Computed values

With a Pourbaix diagram (r2SCAN+rVV10, with tabulated energies of ions and oxides), we obtain for rhombohedral Hg2 In8 S13 Se3 Sn1 [No. 160] (pH: 7) a Pourbaix decomposition energy at pH 7 and 1.23 V of 4.42 eV per atom, a fraction of atoms, not counting oxygen and hydrogen, that pass into solution or the gas phase at pH 7 and a potential of 1.23 V of 67 % and a V(O-containing solid products)/V(parent) at pH 7, E = 1.23 V of 0.8. With SevenNet-0 (machine-learned potential), we obtain for rhombohedral Br1 Cl1 Sr1 [No. 166] (on the lattice of BaClBr) a lowest optical phonon frequency at Γ (imaginary shown as negative) of 38.45 cm^-1. Calculations on tetragonal Cd2 Cl7 Cs1 Na2 [No. 139] with r2SCAN+SOC yield a valence-band spin splitting Δ_v of 0.00 meV, a spin-splitting parameter α of the valence band of 0.00 eV Å, a spin-orbit-induced spin splitting in the conduction band of 0.00 meV and a conduction band spin splitting parameter α_c of 0.00 eV Å. With DFT-PBEsol, we obtain for CrRh2 [Cmcm] a lowest optical phonon frequency at Γ (imaginary shown as negative) of 118.3 cm^-1. Calculations on cubic B1 Ni6 Y2 [No. 225] with DFT-r2SCAN yield a bare Drude plasma energy of 1.71 eV, a lowest plasmon energy of 15.23 eV, an absorptance averaged over the solar spectrum in the opaque limit of 43 %, a daylight transmittance of a 10 nm film of 20 % and an average interband ε₂ between 800 and 2500 nm of 43. Calculations on trigonal Cr2 H12 Ra3 [No. 164] with DFT-HSE06 yield a calculated minimum direct band gap of 4.52 eV and a calculated fundamental gap including spin–orbit effects of 4.46 eV. Calculations on trigonal Ca1 Mg2 Sb2 [No. 164] with GW (G0W0 from r2SCAN) yield a calculated band-gap energy of 1.84 eV. Calculations on rhombohedral Cd1 Cl8 Cs3 K3 [No. 166] with r2SCAN+rVV10 yield a Cl 3p electron count per atom (filled states) of 5.8 and a normalized first moment of the occupied Cl 3p projected density of states about the VBM of -0.62 eV. Calculations on triclinic C13H18BrNO2S [No. 2] with r2SCAN+rVV10 yield an average volume of carbon atoms by Bader partitioning of 9.4 Å3, an average volume of hydrogen atoms by Bader partitioning of 6.5 Å3, an average volume of oxygen atoms by Bader partitioning of 17.9 Å3, an average volume of nitrogen atoms by Bader partitioning of 13.0 Å3, an average volume of sulfur atoms by Bader partitioning of 5.5 Å3 and an average volume of bromine atoms by Bader partitioning of 37.1 Å3. With DFT-HSE06, we obtain for a native Ti interstitial (Ti_{i}) in orthorhombic Ba1 O3 Ti1 [No. 38] (remark: By its imaginary polar vibration the perfect crystal would distort at 0 K, and these numbers are for the undistorted form) a zero-phonon transition energy for hole capture by the q = +3 defect of 2.21 eV, a Franck–Condon shift for hole capture at charge +3 of 0.84 eV, a peak emission energy E_em for hole capture at charge +3 (if radiative) of 1.37 eV and a PL band width W(300 K) for hole capture by the +3 state of 0.61 eV. With DFT-HSE06, we obtain for orthorhombic P1 Rh5 Ti2 [No. 55] a calculated band-gap energy of 0.00 eV. Calculations on orthorhombic Br2 Sn1 [No. 62] with r2SCAN+rVV10 yield a ⟨q_Bader⟩(Sn) of 1.19 e and a ⟨q_Bader⟩(Br) of -0.59 e. Calculations on Ca2IrPdSn4 [Amm2] with DFT-r2SCAN yield a η of the EFG at Pd of 0.96, a magnitude of e²qQ/h at the Pd site of 29.9 MHz and a position of the highest-frequency peak in the palladium NQR spectrum of 7.98 MHz. With DFT-r2SCAN, we obtain for rhombohedral Al3 Mg2 Mo1 S8 [No. 166] an electron DOS mass m_de of 1.4 m_e, an effective density of states in the conduction band at 300 K of 4.4e+19 cm⁻³, an energy distance to the next-lowest conduction band with the same spin orientation of 0.11 eV, a hole eff. mass of 9.6 m_e, a m*_DOS,h of 19 m_e and a N_v at 300 K of 2e+21 cm⁻³. Calculations on a (001)-oriented surface of tetragonal Mg1 Ni1 O2 [No. 123] (NiO termination above MgO and, on the other side, MgO termination above NiO) with r2SCAN+U yield an avg. surface energy γ_s of 1.15 J m⁻², an energy of occupied surface states above the valence band maximum of 0.27 eV, an E_CBM − E_SS (lowest unoccupied surface state) of 0.28 eV and a mean surface stress (f_xx + f_yy)/2 (tension positive) of 3.5 N/m. With DFT-PBEsol, we obtain for monoclinic In2 Mg1 [No. 12] a calculated density of 5.944 g/cm³, an average nearest-neighbor distance of 3.136 Å, an a of 10.48 Å, a b lattice parameter of 4.550 Å, a c of 6.348 Å and an angle β between the conventional lattice vectors a and c of 110.4 deg.